First-principles data

At the DFT-PBE level, LuOCl (space group P4/nmm) shows a me* of 0.52 m0. According to r2SCAN+rVV10, LiScZrTe4 (space group P3m1) has a ρ_calc of 5.61 g/cm^3, a cohesive energy of 4.32 eV atom⁻¹ and a density of states at the Fermi energy of 0.269 per eV per atom. In experiments on Si (Cmcm), the density is 2.163 g/cm³ (Si24). In experiments on Si (Fd-3m), the cohesive energy is 4.63 eV per atom (experimental). According to DFT (r2SCAN), open-framework Si (Si24) has a ρ_calc of 2.15 g/cm^3, an energy above the lowest-energy combination of other phases of 110 meV per atom and a cohesive energy of 4.56 eV atom⁻¹. According to r2SCAN+rVV10, Ti2O3F2 (space group Pbam) has an E_form of -3.43 eV atom⁻¹. According to PBEsol+DMFT at 600 K with a fixed double counting, paramagnetic, TiCrAs (space group P-62m) (double counting: fixed, kelvin: 600) has a band gap of the paramagnetic state from DMFT of 0.0 eV, a ratio of the DMFT effective mass to the band mass of 2.5, a γ per formula unit (DMFT) of 16.4 mJ/(mol K²), a DMFT local moment m_loc on long timescales of 1.5 μB and a DMFT instantaneous local magnetic moment of 2.51 μB. According to DFT (r2SCAN), MnIr5Zn3Sn (space group R3m) has a magnetic moment per atom of 0.40 μ_B/atom. At the r2SCAN+rVV10 level, Cs2ZrF6 (space group P-3m1) shows an E_form of -3.74 eV atom⁻¹. In experiments on WO3 (P21/c), the surface electron affinity is 6.4 eV. At the DFT-PBE level, a (100) slab of tetragonal WO3 (space group P4/ncc) (d_slab = 10.5 Å) shows a surface electron affinity χ of 7.01 eV. At the DFT-PBEsol level, ordered Mg0.75Zn0.25F2 (space group Cmmm) (remark: doubtful) shows a direction-averaged hole mass mh (harmonic mean) of 2.086 m0. According to DFT (r2SCAN), CuIr (space group P4/mmm) (remark: doubtful) has a C11 of 383.7 GPa. At the DFT (r2SCAN) level, braggite PdPt3S4 shows a ρ_calc of 9.92 g/cm^3, an energy above the lowest-energy combination of other phases of 23 meV per atom and a cohesive energy of 4.62 eV atom⁻¹. According to PBE+D3(BJ), a nanosheet of GaS (space group P-6m2) (2-layer slab) has an energy of cleavage of 0.29 J m-2. Experiment gives Co (Fm-3m) a C12 of 160 GPa (298 K), a C44 of 92 GPa (298 K) and a Poisson's ratio of 0.337 (β (fcc), 298 K). Experiment gives Co (P63/mmc) a longitudinal speed of sound of 5.73 km/s (polycrystal) and a transverse speed of sound of 3.049 km/s (298 K). Experiment gives Co (cubic close-packed (fcc), nanocrystalline, Fm-3m) an ordered moment of 1.8 μB (film, 21.6 nm, for Co, 300 K, SQUID magnetometry). According to DFT-PBEsol, Co (space group Fm-3m) has a C12 of 201.8 GPa, a C44 of 167.8 GPa, a highest spin magnetic moment among all atomic sites of 1.585 μB, a VRH Poisson's ratio of 0.295, an isotropic aggregate VP of 6.555 km s⁻¹ and a polycrystalline transverse sound velocity of 3.537 km s⁻¹. In the lab, CuAu3 (phase not stated) shows a formation enthalpy of -16.1 kJ/mol, or -0.0417 eV/atom (298 K). At the DFT (r2SCAN) level, CuAu3 (space group Pm-3m) shows an E_form of -0.02 eV atom⁻¹. According to DFT (r2SCAN), MnIrB2P2 (space group P1) (remark: doubtful: it includes the strain energy of another functional's geometry) has an E_form of -0.04 eV atom⁻¹. According to DFT (r2SCAN), LaNi3 (space group R-3m) has a ρ_calc of 8.70 g/cm^3, an energy above the lowest-energy combination of other phases of 7 meV per atom, a cohesive energy of 4.73 eV atom⁻¹ and a density of states at the Fermi energy of 0.97 per eV per atom. According to r2SCAN+U, SmCrO4 (space group I41/amd) (remark: 4f moments left out) has a magnetic moment per atom of 0.17 μ_B/atom. At the r2SCAN+rVV10 level, ZnBN (space group R-3m) shows a V/N of 10.9 Å3/atom. At the DFT (r2SCAN) level, K3Be2(N3)N2 (space group Aea2) shows a V/N of 14.7 Å3/atom. According to DFT-PBEsol, inverse perovskite Sc3InN has a λep of 0.162 and an electronic MFP λe (T = 300 K) of 10.53 nm. At the r2SCAN+rVV10 with independent particles and HSE06's gap, where absorption reaches 1 per μm level, LiAlSn2As4 (space group I-4) shows an absorption onset (α = 1 μm⁻¹) of 1.40 eV. According to DFT-PBEsol, LaPdPb2 (space group P4/mmm) (remark: doubtful: the cell and its end members may not have kept one structure) has a mixing energy relative to LaPb3 and LaPd3 in the Pm-3m structure of 151.7 meV per atom. According to DFT (r2SCAN), RbCuFeF7 (space group I4mm) has a largest atom-resolved magnetic moment of 3.74 μB and a magnetisation μ0M of 0.00 T. As measured, ZrSiO4 (I41/amd) has a volume of 10.93 Å³/atom (diffraction). At the DFT-PBEsol level, zircon (ZrSiO4) shows a V/N of 10.9 Å3/atom.